* HfRh2Zn in P4/mmm: DFT-PBEsol bulk modulus 203 GPa
* LaAgO2 in R-3m: DFT (r2SCAN) bulk modulus 99 GPa
* Zr2S in P-3m1: DFT (r2SCAN) bulk modulus 127 GPa
* 1T-ZrS2 in P-3m1: DFT (r2SCAN) bulk modulus 27 GPa [experiment: bulk modulus = 32.7 GPa (powder, synchrotron XRD without pressure medium)]